Calculated properties

DFT (r2SCAN) run on Cr2RhB2 (Immm) finished: density of states at the Fermi level = 0.46 per eV per atom
B3LYP run on stannite copper zinc tin selenide finished: calculated lowest direct bandgap = 0.78 eV; vs experiment: Cu2ZnSnSe4 (tetragonal (kesterite or stannite), I-4): band gap 0.95 eV (300 K, spectroscopic ellipsometry)